Calculated properties

At the DFT-PBEsol level, scheelite-type YAsO<sub>4</sub> shows a formation energy of -2.48 eV/atom.
In the lab, LaS (Fm-3m) shows a volume of 24.24 Å³/atom (diffraction). At the DFT-r2SCAN level, rock-salt LaS in Fm-3m shows a mean atomic volume of 25.5 Å³/atom.
At the DFT-r2SCAN level, Sc3O4Br in P21/m shows a computed band gap of 3.69 eV.
In the lab, Ir (Fm-3m) shows a shear modulus of 214 GPa, a Young's modulus of 528 GPa, a C11 of 580 GPa (fcc, 298 K) and a C12 of 242 GPa (single crystal, 300 K). At the DFT-r2SCAN level, Ir shows a near-Fermi-level density of states (DOS, window half-width ≈ 0.2 eV) of 0.906 states/eV per atom, a ⟨v<sub>F</sub>⟩ of 7.957 10⁵ m/s, a polycrystalline shear modulus in the Voigt-Reuss-Hill approximation of 239.3 GPa, a polycrystalline Young's modulus (Hill) of 593.0 GPa, an elastic constant C<sub>11</sub> of 635.5 GPa and an elastic constant C<sub>12</sub> of 249.7 GPa.
According to DFT-r2SCAN, crystalline TiC in contact with HfO<sub>2</sub>, with 4.5 interfacial O atoms per nm² (remark: a learned potential made the glass) has a work function of the separated electrode of 4.971 eV.
According to r2SCAN+U, tavorite LiFe(SO<sub>4</sub>)F in P-1, No. 2 (T = 300 K) has a third- to second-order force ratio F<sub>3</sub>/F<sub>2</sub> in percent at classical thermal displacements of 15.
According to DFT-r2SCAN, Y<sub>3</sub>MgPd<sub>2</sub> in P4/mmm, No. 123 has an optical dielectric constant (real part, 633 nm) of -5.0 and an optical dielectric constant (imaginary part, 633 nm) of 9.5.
According to r2SCAN+rVV10, V<sub>2</sub>Se<sub>9</sub> in C2/c, No. 15 has an electron density-of-states effective mass of 3.0 m_e, an effective density of states for electrons at T = 300 K of 1.3e+20 cm^-3, an E(next same-spin CB) − E(lowest CB) of 0.00 eV, a hole mass of 5.8 m_e, a hole DOS mass m<sub>dh</sub> of 6.8 m_e and an effective density of states in the valence band at 300 K of 4.5e+20 cm^-3.
At the GAM level, LuRu<sub>3</sub>B<sub>2</sub> in P6/mmm, No. 191 shows a formation energy of -0.39 eV/atom.
In the lab, BaSe3 (P-421m) shows a band gap of 1.6 eV (powder, optical absorption edge). According to DD-RSH-CAM, BaSe<sub>3</sub> in Cmcm, No. 63 has a computed maximum bandgap in the neighbourhood of the Fermi energy of 1.478 eV and a computed gap between the highest occupied and lowest unoccupied levels of 1.478 eV.
At the DFT-r2SCAN level, Ca<sub>2</sub>YAu<sub>3</sub> in Cmmm, No. 65 shows a 44 component of the elastic stiffness tensor in Voigt notation of 25.2 GPa, a 55 component of the elastic stiffness tensor in Voigt notation of 29.9 GPa and a 66 component of the elastic stiffness tensor in Voigt notation of 26.0 GPa.
According to DFT-r2SCAN, LiPt<sub>7</sub> in Fm-3m, No. 225 has an elastic shear modulus of 83.1 GPa, a modulus of elasticity in tension of 224 GPa, a negative ratio of transverse to axial strain of 0.35, a density ρ of 19.3 g cm⁻³, a bulk modulus of elasticity of 242 GPa and a universal anisotropy index A^U of 0.27.